First-principles data

We ran HSE06 with spin–orbit coupling on n-type conduction in ordered Sr₀.₇₅Ca₀.₂₅Te (Cmmm) and found that its thermopower S with 1e+18 carriers/cm³ at 600 K is -568 μV/K, its thermopower S with 1e+19 carriers/cm³ at 600 K is -371 μV/K, its thermopower S with 1e+20 carriers/cm³ at 600 K is -184 μV/K and its thermopower S with 1e+21 carriers/cm³ at 600 K is -56 μV/K.

We ran r2SCAN shifted to the HSE06 gap on TiP₄O₁₂ (C2/c) and found that its lowest photon energy with direct absorption coefficient α_dir ≥ 1 μm⁻¹ is 4.19 eV, its theoretical onset energy in excess of the band gap E_g is 0.01 eV, its lowest photon energy with direct absorption coefficient α_dir ≥ 10 μm⁻¹ is 4.24 eV, its direct contribution to the absorption coefficient at 589 nm is 0.00 per μm and its photovoltaic efficiency limit of a 0.5 μm film from direct optical transitions is 0.0 %.

When SrTaNO₂ (P4mm) is calculated with HISS+SOC, the lowest optical phonon frequency at Γ (imaginary shown as negative) is 124.5 cm-1.

When SrBe(CO₃)₂ (C2) is calculated with HSE06, the total magnetic moment per atom is 0.00 μB per atom.

We ran r2SCAN+rVV10 with HSE06 band edges on the RuAl₂(101) (Fddd)/GeF₂(100) (P2₁2₁2₁) interface and found that its band offset VBM(RuAl₂) − VBM(GeF₂) is 3.25 eV and its band offset CBM(RuAl₂) − CBM(GeF₂) is -1.30 eV.

We ran HSE06 on Sc₅AsP₃ (Cm) and found that its density ρ is 3.52 g/cm³ and its energy above the lowest-energy combination of other phases is 49 meV atom⁻¹.

We ran r2SCAN on Y₃PdIn₃Ge₂ (P6̄2m) and found that its EFG tensor eigenvalue V_zz for Y is -0.76 ×10²¹ V/m², its asymmetry parameter of the electric field gradient at Y is 0.71, its EFG tensor eigenvalue V_zz for Pd is -0.95 ×10²¹ V/m², its asymmetry parameter of the electric field gradient at Pd is 0.00, its abs(C_Q) for Pd is 15.2 MHz and its highest nuclear quadrupole resonance frequency of palladium is 4.57 MHz.

We ran r2SCAN on La₂Ni₃AgSi₄ (P4̄m2) and found that its EFG tensor eigenvalue V_zz for La is 4.88 ×10²¹ V/m², its asymmetry parameter of the electric field gradient at La is 0.29, its abs(C_Q) for La is 24.3 MHz, its highest nuclear quadrupole resonance frequency of lanthanum is 5.16 MHz, its EFG tensor eigenvalue V_zz for Ag is -1.24 ×10²¹ V/m² and its asymmetry parameter of the electric field gradient at Ag is 0.00.

We ran r2SCAN+rVV10 on CuInTeS (I2₁2₁2₁) and found that its shear elastic modulus is 23 GPa and its Young's modulus (Y) is 61 GPa.

When Mg₄NiCu (P4/mcc) is calculated with r2SCAN, the EFG tensor eigenvalue V_zz for Mg is -1.65 ×10²¹ V/m², the asymmetry parameter of the electric field gradient at Mg is 0.75, the abs(C_Q) for Mg is 7.93 MHz, the highest nuclear quadrupole resonance frequency of magnesium is 2.19 MHz, the EFG tensor eigenvalue V_zz for Ni is -4.77 ×10²¹ V/m² and the asymmetry parameter of the electric field gradient at Ni is 0.00.

When Sr2Au4ZnGe3 (P-4m2) is calculated with r2SCAN, the position of the reflectivity dip is 650 nm and the dip reflectance is 51 %.

When monoclinic ZnWO₄ is calculated with revPBE+D3, the speed of sound for longitudinal waves is 5.19 km/s, the v_T is 2.54 km/s and the Debye temperature (Θ_D) is 376 K.

We ran r2SCAN+rVV10 on Ta(100) (Im3̄m) grown on BaAgP(101̄0) (P6₃/mmc) (remark: this method failed a lab check: work of separation) and found that its ideal work of separation is 1.70 J m⁻².

We ran r2SCAN+U on MgMo₂O₇ (P2/c) and found that its total magnetic moment per atom is 0.00 μB per atom.

When C₁₆H₁₆N₂O (P2₁) is calculated with r2SCAN+rVV10, the EFG tensor eigenvalue V_zz for O is -13.5 ×10²¹ V/m², the asymmetry parameter of the electric field gradient at O is 0.47, the abs(C_Q) for O is 8.34 MHz and the highest nuclear quadrupole resonance frequency of oxygen is 2.40 MHz.

When the (001) surface of ZnVSF₅ (P1̄) (top layer a half-occupied layer of S, then a half-occupied layer of S and Zn) is calculated with r2SCAN, the outward relaxation of surface S atoms relative to the slab center is 0.09 Å.

When Zr₂VMn₃ (P6₃/mmc) is calculated with r2SCAN, the total magnetic moment per atom is 0.67 μB per atom.

We ran r2SCAN on the (130) surface of Sc₄ZrAu₅ (P4/m) and found that its surface formation energy is 1.30 J m⁻².

We ran r2SCAN+rVV10 on AgHgSI (P2₁2₁2₁) and found that its average volume per atom is 28.8 Å³/atom. When AgHgSI (Pmma) is measured, the volume is 29.06 Å³/atom (diffraction).

When Sr8Ga3N8 (C2/m) is calculated with r2SCAN, the total magnetic moment per atom is 0.04 μB per atom.

We ran r2SCAN on Mn5Co6Ge (Immm) and found that its average volume per atom is 11.5 Å³/atom.

We ran r2SCAN on YCo₃B₂ (P6/mmm) and found that its total magnetic moment per atom is 0.00 μB per atom.

We ran r2SCAN+rVV10 on Cs₂TaSBr₅ (I4mm) and found that its distance to the convex hull is 0.0 meV atom⁻¹, its cohesive energy (E_coh) is 3.84 eV per atom, its density ρ is 4.88 g/cm³ and its DFT+SOC formation energy is -1.572 eV per atom.

When ordered Ba₀.₅Sr₀.₅NbO₃ (P4/mmm) is calculated with r2SCAN, the EFG tensor eigenvalue V_zz for Ba is 0.61 ×10²¹ V/m², the asymmetry parameter of the electric field gradient at Ba is 0.00, the abs(C_Q) for Ba is 3.50 MHz, the highest nuclear quadrupole resonance frequency of barium is 1.75 MHz, the EFG tensor eigenvalue V_zz for Sr is -0.30 ×10²¹ V/m² and the asymmetry parameter of the electric field gradient at Sr is 0.00.